Computed values

SevenNet-l3i5+D3(BJ) (machine-learned potential) run on rhombohedral HgZnSeTe (R3m, rhombohedral) finished: C44 = 11.45 GPa, Voigt-Reuss-Hill Poisson ratio ν_VRH = 0.370, longitudinal sound velocity v_l (polycrystalline) = 3.152 km/s, polycrystalline transverse sound velocity = 1.432 km/s, Debye characteristic temperature from elastic data = 156.8 K
PBEsol run on tetragonal BaMg2Si2 (I4/mmm, tetragonal) finished: mean atomic volume = 23.2 Å³/atom; vs observed: volume = 23.98 Å³/atom (diffraction)
r²SCAN+rVV10 run on F-43m TiPtGe(110) grown on Pm-3m BaZrO3(110) finished: work of separation W_sep = 2.52 J/m2, closest atomic contact across the interface = 1.81 Å, potential step due to the interface dipole = 1.09 eV
r2SCAN run on orthorhombic Rb2Ni3S4 (Fmmm, orthorhombic), at 300 K finished: cubic anharmonic force as a percentage of the harmonic force at classical thermal displacements = 21, four-phonon scattering as a percentage of all scattering of heat-carrying phonons = 16, off-diagonal contribution to lattice thermal conductivity in percent = 3
r2SCAN run on monoclinic CaBiO3 (P2_1/c, monoclinic) finished: elastic shear modulus = 55.5 GPa, modulus of elasticity = 145 GPa, Poisson's ratio = 0.31, theoretical density = 6.87 g/cc, K = 123 GPa, universal anisotropic index = 0.39
r2SCAN run on triclinic AlHfO2(BO3) (P-1, triclinic) finished: ΔH_f = -3.21 eV atom⁻¹
r2SCAN run on Eu3Sc2O7 (Cmc21) finished: Sc–O nearest-neighbor distance = 2.06 Å, Eu–O nearest-neighbor distance = 2.30 Å
HSE06 run on Si2N2O (Cmc21), vacancy of O next to a vacancy of Si (remark: the host may rearrange around v_Si(-2); v_Si can rearrange into a lower defect) finished: E_b (energy released on pairing) for V_O (q = 0) + V_Si (q = -2) → (V_O-V_Si) (q = -2) = 2.97 eV